r2SCAN predicts that Cr4GeS8 (space group F-43m) has a bulk modulus B$_{0}$ of 63 GPa.
PBEsol gives NbW3 (space group Fm-3m) a bulk modulus B$_{0}$ of 290 GPa.
r2SCAN predicts that parkerite-type Bi$_{2}$Pd$_{3}$Se$_{2}$ has a bulk modulus B$_{0}$ of 59 GPa.
r2SCAN+rVV10 predicts that GaBaF$_{5}$ (space group P2$_{1}$2$_{1}$2$_{1}$, #19) has a bulk modulus B$_{0}$ of 57 GPa.
r2SCAN predicts that tungsten(VI) oxide (space group P3, #143) has a bulk modulus B$_{0}$ of 57 GPa. Experiment gives WO3 (P21/c) a bulk modulus of 27 GPa.
rVV10 predicts that YHI2 (space group P63/mmc) has a bulk modulus B$_{0}$ of 28 GPa.
r2SCAN gives Nb2Fe3Zn (space group R-3m) a bulk modulus B$_{0}$ of 168 GPa.
r2SCAN predicts that Zn$_{3}$PdSr$_{2}$Ge$_{4}$ (space group P-4m2, #115) has a bulk modulus B$_{0}$ of 70 GPa.
SevenNet-0 (machine-learned potential) gives MgV$_{4}$C$_{2}$Sb (space group P-6m2, #187) a bulk modulus B$_{0}$ of 95 GPa.
r2SCAN gives Ag$_{5}$LaCa$_{4}$ (space group P4/mmm, #123) a bulk modulus B$_{0}$ of 42 GPa.
r2SCAN gives AlMnCrV (space group F-43m, #216) a bulk modulus B$_{0}$ of 132 GPa.
r2SCAN+rVV10 predicts that Na$_{2}$B$_{2}$O$_{4}$(OH)$_{4}$·6H$_{2}$O (space group P-1, #2) has a bulk modulus B$_{0}$ of 33 GPa.
r2SCAN gives beryllia (space group Pm-3n, #223) a bulk modulus B$_{0}$ of 180 GPa. In experiments on BeO (wurtzite (B4), P63mc), the bulk modulus is 249 GPa (300 K, ultrasonic).
r2SCAN predicts that Ir$_{5}$Rh$_{3}$ (space group P4/mmm, #123) has a bulk modulus B$_{0}$ of 341 GPa.
PET-OMat-S (machine-learned potential) predicts that HgMn$_{2}$S$_{2}$Te (space group I-4m2, #119) (remark: not the ground state) has a bulk modulus B$_{0}$ of 45 GPa.
r2SCAN predicts that SrCaZn (space group Pnma) has a bulk modulus B$_{0}$ of 23 GPa.